Computed values

[DFT-r2SCAN] Ca-Rh-Al compound Ca2Rh3Al in No. 166: incompressibility = 115 GPa
[r²SCAN shifted to the HSE06 gap] hafnium tin oxide HfSnO4 in No. 88: zero-frequency electronic refractive index = 2.06, high-frequency dielectric constant ε∞ = 4.26, refractive index n (λ = 589 nm) = 2.10, long-wavelength refractive-index anisotropy = 0.070, Δn(589 nm) = 0.075, νd = 40
[DFT-r2SCAN] nickel palladium germanide Ni3PdGe4 in No. 6: imaginary dielectric function ε2 (interband only) at 3 eV = 15, imaginary dielectric function ε2 (interband only) at 5 eV = 11
[DFT-r2SCAN] Cl interstitial defect at the TiSi2 (C54)(311) / Si(111) interface, 1.3 x 10^14 cm^-2 (remark: another sort of site lies lower; an idealized interface; this method failed its lab check): change in the conduction-band Schottky barrier with dopant segregation (doped − undoped) = 0.00 eV
[r²SCAN with spin–orbit coupling] iron cobalt germanide Fe2CoGe in No. 123: spin part of the magnetisation = 1.74 T; vs expt.: Fe2CoGe (F-43m): saturation moment per atom 1.35 μB (polycrystal, 5 K, SQUID magnetometry at 5 T)
[DFT-r2SCAN] cesium rubidium plutonium oxide Cs3Rb2PuO6 in No. 12: Pu spin moment magnitude (with SOC) = 1.11 Bohr magnetons, total ms (with SOC) = 0.96 μB per formula unit
[r²SCAN+rVV10] defect chalcopyrite Al2CdSe4: calculated band gap Eg = 2.68 eV; vs expt.: band gap 3.08 eV (13 K, optical energy gap)
[DFT-r2SCAN] CaGeSeO6 in P-31c: rigidity modulus = 69.1 GPa, tensile modulus = 176 GPa, Poisson's ratio (μ) = 0.27, mass per unit volume = 4.58 g/cc, bulk modulus = 118 GPa, universal anisotropy = 1.1
[DFT-r2SCAN] Sr-Ag-Al compound SrAg2Al3 in No. 191, (10-11) surface, outermost layer half a plane of Al, subsurface Ag: WF = 4.03 eV
[SevenNet-l3i5 (machine-learned potential)] zirconium platinum antimonide Zr6PtSb2 in No. 189, (11-20) biaxial strain, ε = +1.2%: strain energy Es = 2.173 meV atom⁻¹, average in-plane normal stress (+ tensile, − compressive) = 1.272 GPa
[r²SCAN+DMFT at 600 K with a fixed double counting, paramagnetic] Fe7Co8Sn in Pm-3m, double counting: fixed, bands: r2scan, kelvin: 600: paramagnetic DMFT band gap = 0.0 eV, maximum persistent local magnetic moment along one axis in the paramagnetic state (DMFT) = 2.48 Bohr magnetons, largest equal-time local moment along one axis in DMFT = 2.71 Bohr magnetons
[DFT-r2SCAN] Al2Ir2FeCrTi2 in No. 115: Ti 3d orbital occupancy per atom = 2.9, centre of gravity of the occupied Ti 3d states with respect to the Fermi energy = -2.69 eV, Cr 3d orbital occupancy per atom = 5.1, centre of gravity of the occupied Cr 3d states with respect to the Fermi energy = -2.67 eV, Fe 3d orbital occupancy per atom = 7.0, centre of gravity of the occupied Fe 3d states with respect to the Fermi energy = -1.65 eV
[r²SCAN+rVV10 with HSE06 band edges] ZnAl2Te4 in I-4, interstitial H, in the growth that favours it most: charge-state +1 formation energy (EF at the VB maximum) = 0.77 eV, charge-state -1 formation energy (EF at the VB maximum) = 2.85 eV
[DFT-r2SCAN] RhRb2Cl2F4 in No. 139: m(Rh) = 0.61 Bohr magnetons, m(F) = 0.06 Bohr magnetons
[DFT-HSE06] In2AlSe2S2 in No. 12: ΔHf = -0.64 eV per atom
[a learned potential] a-SiTaAlOxNy (Si:Ta:Al = 56:32:12, O:N = 60:40): ρ_mass = 4.607 g/cc, atomic number density = 73.736 atoms/nm³, mean cation coordination number = 4.371
[r²SCAN+rVV10] RbPaAs2 in R-3m: Vzz(Rb) = -5.90 ×10²¹ V/m², η of the EFG at Rb = 0.00, absolute value of eQV_zz/h at the rubidium nucleus = 19.1 MHz, highest-frequency Rb NQR line = 9.53 MHz, Vzz(Pa) = 23.4 ×10²¹ V/m², η of the EFG at Pa = 0.00
[r²SCAN+rVV10] C9H6BrNO in P21/c: N 2p orbital occupancy per atom = 3.3, nitrogen 2p band centre (filled states only, valence band top at zero) = -3.52 eV, Br 4p orbital occupancy per atom = 5.0, bromine 4p band centre (filled states only, valence band top at zero) = -2.28 eV
[DFT-r2SCAN] BaAg2InGe in Imm2: V/N = 24.9 Å³ per atom
[r²SCAN+rVV10] AlGe2Si2As in No. 156: magnetization M = 0.00 Bohr magnetons per atom
[r²SCAN+rVV10] Fm-3m Cu(100) on Pca21 HfO2(100) (remark: this method failed a lab check: work of separation): ideal work of separation = 1.14 J m-2
[r²SCAN with spin–orbit coupling] Li3NdSb2 in P-3m1, electrons (remark: The undoped crystal's own electrons and holes change the coefficient by 10 μV/K or more up to 10²⁰ per cm³ at 300 K, up to 10²⁰ at 600 K and up to 10²⁰ at 900 K, and the second set's often at heavier doping and lower temperature too. Those values hang on the overlap, and on giving electrons and holes the same relaxation time. r2SCAN can close a real gap. In the DFT code and without spin-orbit coupling, HSE06 gives these bands a gap of 0.07 eV): Seebeck coefficient S at T = 300 K and doping concentration 1e+18 cm⁻³ = -39 μV/K, Seebeck coefficient S at T = 300 K and doping concentration 1e+19 cm⁻³ = -46 μV/K, Seebeck coefficient S at T = 300 K and doping concentration 1e+20 cm⁻³ = -67 μV/K, Seebeck coefficient S at T = 300 K and doping concentration 1e+21 cm⁻³ = -38 μV/K
[r²SCAN+rVV10] Cr2ZrTe4 in C2/m: Te 5p orbital occupancy per atom = 4.5, centre of gravity of the occupied Te 5p states with respect to the Fermi energy = -3.45 eV
[DFT-r2SCAN] Cu3GeSe2S2 in Fmm2: product of resistivity and electron mean free path along the least favourable axis = 25.0 ×10⁻¹⁶ Ω m²